Computed values

With r2SCAN with HSE06 band edges, we obtain for interstitial S in rock-salt CaS (Fm-3m) a zero phonon line (electron capture at charge +1) of 2.95 eV, a relaxation energy (electron capture at charge +1) of 0.48 eV, a mean phonon energy (electron capture at charge +1) of 38 meV, a lower bound on the Huang Rhys factor (electron capture at charge +1) of 12.7, a classical barrier to nonradiative capture (electron capture at charge +1) of 3.16 eV and an emission peak if radiative (electron capture at charge +1) of 2.46 eV.
With r2SCAN+rVV10, we obtain for GeNbTe (P4/nmm) a field gradient Vzz (Ge) of -13.1 ×10²¹ V/m², a field gradient's asymmetry (Ge) of 0.00, a quadrupole coupling size (Ge) of 61.9 MHz, a highest NQR line (Ge) of 10.3 MHz, a field gradient Vzz (Nb) of -2.52 ×10²¹ V/m² and a field gradient's asymmetry (Nb) of 0.00.
Calculations on the AlP(001)–HfOs interface with r²SCAN yield an interface energy of 1.38 J/m².
Calculations on Tb vacancy in TbBi2O4Br (P4/mmm) with DD-RSH-CAM (remark: further charges may be stable; 4f levels left out) yield a transition level below conduction band (+3/+2) of 2.44 eV, a transition level above valence band (+1/0) of 1.15 eV and a transition level below conduction band (+1/0) of 1.69 eV.
With r²SCAN, we obtain for KRbSe2O8F2 (P1) (-2% biaxial strain in the (010) plane) an energy relative to the unstrained cell of 2.422 meV/atom and a mean in-plane stress, positive in tension of -0.926 GPa.
Calculations on AlCe3MnS7 (P6_3) with HSE yield a calculated least direct gap of 3.11 eV.
With r2SCAN+rVV10, we obtain for CsK2PuI6 (R3) a site moments (Pu) of 4.93 μB.
With r²SCAN, we obtain for F6PbZn2 (P-31m) a field gradient Vzz (Pb) of -4.77 ×10²¹ V/m², a field gradient's asymmetry (Pb) of 0.00, a field gradient Vzz (Zn) of 0.79 ×10²¹ V/m², a field gradient's asymmetry (Zn) of 0.00, a quadrupole coupling size (Zn) of 2.32 MHz and a highest NQR line (Zn) of 0.695 MHz.
With r²SCAN, we obtain for Mg3Cu8Sn (R3m) a bulk modulus of 110 GPa.
Calculations on CrMg6O8V (P4/mmm) with HSE yield a sizes of the largest moments within atomic spheres (Cr) of 3.19 μB and a sizes of the largest moments within atomic spheres (V) of 2.19 μB.
Calculations on CaSrZn2 (P4/mmm) with r²SCAN yield an energy of formation of -0.2 eV/atom.
With HSE, we obtain for Ba5Mg (C2/m) a volume of 59 Å³/atom.
Calculations on CInTi2 (R3m) with r²SCAN yield a density of 6.146 g/cm³, a mean distance to the nearest neighbour of 2.346 Å, a lattice constant a of 3.126 Å, a lattice constant c of 21.32 Å and a mean distance from the In site to its 13 nearest neighbours of 3.119 Å. In the lab, CInTi2 (P63/mmc) shows a density of 6.2 g/cm³ (theoretical density from lattice parameters).
With HSE, we obtain for BaO3Sr2 (Immm) a calculated band gap of 3.8 eV.
With r2SCAN+U, we obtain for CdMn2UO6 (P-1) a density of 6.74 g/cm³ and an energy above competing phases of 37 meV/atom.
Calculations on BaAl(BO3)F2 (P63/m) with r2SCAN+rVV10 yield a calculated band gap of 7.3 eV. Experimentally, BaAl(BO3)F2 (P-62c) has an optical gap of 7.52 eV (UV absorption edge).